DFT results

Formula, Space group, System, Theory, Remark, Result, observed
Sn3S4, C2/m, 119Sn Mössbauer spectrum, r²SCAN+rVV10, -, mean isomer shift against CaSnO3 or SnO2 2.68 mm/s, -
FeCuSb6, C2/m, -, r²SCAN, -, mean Bader charge (Fe) -0.08 e; mean Bader charge (Cu) -0.10 e; mean Bader charge (Sb) 0.03 e, -
BiPt7Sb2, No. 139, -, r²SCAN, -, states at the Fermi level 0.28 per eV per atom, -
Sr4HfZr3O12, P-1, -, r²SCAN, -, shear modulus 91.3 GPa; Young's modulus 231 GPa; Poisson ratio 0.26; density 5.97 g/cm³; hydrostatic bulk modulus 162 GPa; universal anisotropy index 0.03, -
Sr3CoTaO7, Aea2, -, HSE06, -, sizes of the largest moments within atomic spheres (Co) 2.94 μB; sizes of the largest moments within atomic spheres (O) 0.14 μB, -
Sb (antimony), No. 229, (211) facet, r²SCAN+rVV10, -, work function 4.13 eV, "Sb (rhombohedral, R-3m): work function = 4.55 eV"
La3Ag3Bi4, I-43d, -, r²SCAN+rVV10, -, distance to the next valence band 0.00 eV, -
MgTiRhAl, F-43m, -, r²SCAN with spin–orbit coupling, "The undoped crystal's own electrons and holes change the coefficient by 10 μV/K or more up to 10¹⁸ per cm³ at 600 K and up to 10¹⁹ at 900 K, and the second set's often at heavier doping and lower temperature too. Those values hang on the gap, and on giving electrons and holes the same relaxation time. HSE06 gives these bands a gap of 1.11 eV", undoped Seebeck coefficient (600 K) 72 μV/K; undoped Seebeck coefficient (900 K) 72 μV/K, -
NbTa5C3, No. 157, -, HSE06, -, computed band gap 0.00 eV, -
Al2CuAgTe4, No. 121, electrons as charge carriers, r²SCAN with spin–orbit coupling, "The undoped crystal's own electrons and holes change the coefficient by 10 μV/K or more up to 10¹⁸ per cm³ at 900 K, and the second set's often at heavier doping and lower temperature too. Those values hang on the gap, and on giving electrons and holes the same relaxation time. r2SCAN usually makes a gap too narrow. HSE06 gives these bands a gap of 1.30 eV", Seebeck coefficient at 600 K (doping 1e+18 per cm³) -455 μV/K; Seebeck coefficient at 600 K (doping 1e+19 per cm³) -274 μV/K; Seebeck coefficient at 600 K (doping 1e+20 per cm³) -133 μV/K; Seebeck coefficient at 600 K (doping 1e+21 per cm³) -68 μV/K, -
NaCl-type thorium mononitride, -, "(001) facet, 15.4 Å thick film", PBEsol, -, computed band gap 0.00 eV, -
KNa9C4N14, No. 123, -, r²SCAN, -, formation energy -0.41 eV/atom, -
K2Ca2C3O9, No. 146, -, r²SCAN, -, electronic permittivity 2.50; ionic permittivity 5.12; refractive index 1.58; birefringence 0.018; reflectance below the gap 0.051; electronic polarisability 16.8 Å³ per formula unit, -
Rb2CsAt3, No. 164, -0.5% biaxial strain parallel to (0001), r²SCAN, -, "energy relative to the unstrained cell 0.097 meV/atom; mean in-plane stress, positive in tension -0.054 GPa", -
TaMnAgS4, No. 74, -, r²SCAN, -, field gradient Vzz (Ag) 2.35 ×10²¹ V/m²; field gradient's asymmetry (Ag) 0.51; field gradient Vzz (Mn) 4.14 ×10²¹ V/m²; field gradient's asymmetry (Mn) 0.50; quadrupole coupling size (Mn) 33.0 MHz; highest NQR line (Mn) 9.49 MHz, -
Co2Mn4GeSi, No. 115, -, r²SCAN, -, formation energy -0.22 eV/atom, -
Be2HgBaF8, No. 12, -, r²SCAN, -, electron density of states mass 1.1 m_e; effective density of conduction states at 300 K 3.1e+19 per cm³; distance to the next conduction band 3.38 eV; hole mass 13 m_e; hole density of states mass 20 m_e; effective density of valence states at 300 K 2.2e+21 per cm³, -
CeCu2Si2, I4/mmm, -, HSE06, -, volume 16.8 Å³/atom, "volume = 16.59 Å³/atom (198 K, diffraction)"
HfCu2Te3, No. 12, "I_Te defect, 4i site at (0.42, 0, 0.64)", r²SCAN with HSE06 band edges, -, transition level above valence band (+1/0) 0.49 eV; transition level below conduction band (+1/0) 0.06 eV, -
Zr6CoZn5, Immm, -, r²SCAN, -, field gradient Vzz (Co) 0.11 ×10²¹ V/m²; field gradient's asymmetry (Co) 0.86; quadrupole coupling size (Co) 1.13 MHz; highest NQR line (Co) 0.224 MHz, -
AlGa7La2, No. 115, -, r²SCAN, -, "electrons per atom (filled shells, Ga 4p) 2.1; band centre from the Fermi level (filled shells, Ga 4p) -3.86 eV; electrons per atom (filled shells, Al 3p) 1.9; band centre from the Fermi level (filled shells, Al 3p) -4.06 eV", -
FeNp, No. 227, -, r²SCAN, -, interband ε2 (0.5 eV) 69; interband ε2 (0.75 eV) 61; interband ε2 (1 eV) 44; interband ε2 (1.25 eV) 51; interband ε2 (1.5 eV) 53; interband ε2 (2 eV) 55, -
InAgZr, No. 187, -, r²SCAN, -, "electrons per atom (filled shells, In 5p) 2.7; band centre from the Fermi level (filled shells, In 5p) -2.55 eV", -
Ni2ScSb, No. 194, "(11-20) facet, 10.5 Å thick film", PET-OMat-S (machine-learned potential), -, surface energy 1.29 J/m2, -